Simulation summary

With GGA-PBEsol, we obtain for TlInBr3 [#146] a volume of 35 Å³/atom.

Calculations on Ti6NiC4 [Cmcm] with r²SCAN yield an energy of formation of -0.8 eV/atom.

Calculations on BaNiIn [#12] with r²SCAN yield a mean Bader charge (Ba) of 1.16 e, a mean Bader charge (Ni) of -0.64 e and a mean Bader charge (In) of -0.52 e.

Calculations on GdH9C6O9 [#4] with an estimate of Ce³⁺'s light (PBEsol ΔSCF and a learned potential's force constants) yield an estimated Stokes shift of Ce³⁺ of 0.56 eV and an estimated width of each of Ce³⁺'s two emission bands at 300 K of 331 meV.

Calculations on corundum-type Mg4Ta2O9 [P-3c1] with HSEsol (remark: of the electrons alone, at long wavelengths) yield a refractive index of 1.87 and a birefringence of 0.0206.

With r²SCAN, we obtain for YNi4Si [#65] a phonon energy below which half of the resistivity at 77 K lies of 18 meV.

With HSE06 + SOC, we obtain for holes in ScAsS3 [Pnma] a highest power factor over relaxation time (300 K) of 10 ×10¹⁰ W/(m K² s), a highest power factor over relaxation time (600 K) of 16 ×10¹⁰ W/(m K² s) and a highest power factor over relaxation time (900 K) of 22 ×10¹⁰ W/(m K² s).

Calculations on Ti6PdAs2 [#189] with r²SCAN yield a plasma frequency of 3.11 eV, a rms Fermi velocity of 2.68 ×10⁵ m/s, a resistivity times mean free path of 14.3 ×10⁻¹⁶ Ω m², a lowest plasma frequency of 2.10 eV, a highest plasma frequency of 4.49 eV and a resistivity times mean free path along best axis of 7.00 ×10⁻¹⁶ Ω m².